## SbTeI (C2/m)
revPBE results
remark: it relaxed far from the starting structure
ΔEf: -0.2 eV/atom
experimental value: formation enthalpy -55.9 kJ/mol (at 298 K, by electromotive force measurements)

## langbeinite-type Rb2Ca2(SO4)3
r²SCAN results
ΔEf: -2.3 eV/atom

## PdCoSn6 intermetallic (R-3)
optPBE-vdW results
remark: doubtful: it includes the strain energy of another functional's geometry
ΔEf: 0.0 eV/atom

## Sc2GaAl2 intermetallic (P4/mbm)
r²SCAN results
ΔEf: -0.5 eV/atom